Calculations on SrCaP2 [P-62m] with r²SCAN and r²SCAN+rVV10 yield a static k value of 11.2.
Calculations on 2H-WSe2 [P63/mmc] (+1.5% biaxial strain in the (0001) plane) with r²SCAN+rVV10 yield a strain energy per atom of 6.780 meV/atom and an average in-plane stress (tensile positive) of 3.428 GPa.
With r2SCAN meta-GGA, we obtain for Li2CdIn [F-43m] a ρ of 5.28 g cm⁻³, an E_compound − E_competing phases of -9 meV/atom, a cohesive energy Ec of 2.00 eV atom⁻¹ and a N(EF) of 0.25 per eV per atom.
Calculations on La6ZnN2 [I4/mmm] with r²SCAN+rVV10 yield a mean atoms-in-molecules (AIM) basin volume for La of 29.0 Å^3, a mean atoms-in-molecules (AIM) basin volume for Zn of 31.6 Å^3 and a mean atoms-in-molecules (AIM) basin volume for N of 14.9 Å^3.
With r²SCAN+rVV10, we obtain for C24H30CdN4O10S2 [C2] an elastic stiffness C11 of 72.7 GPa, an elastic stiffness C12 of 17.3 GPa, an elastic stiffness C13 of 19.2 GPa, an elastic stiffness C22 of 31.4 GPa, an elastic stiffness C23 of 10.5 GPa and an elastic stiffness C33 of 16.5 GPa.
Calculations on Sr2Ru2BP2 [C2/m] with r2SCAN meta-GGA yield a shear modulus of 44.8 GPa, an E of 114 GPa, a ν of 0.28, a ρ of 5.46 g cm⁻³, a B of 83.8 GPa and a universal anisotropy index A^U of 0.50.
With an estimate of Ce³⁺'s light (r²SCAN+U ΔSCF and a learned potential's force constants, scaled to measurement), we obtain for BaSrSF2 [P3m1] an estimated Ce³⁺ 5d–4f photoluminescence (PL) energy of 3.21 eV.
With r2SCAN meta-GGA, we obtain for Mg2Pd8P [P4/mmm] a g(EF) of 0.44 per eV per atom.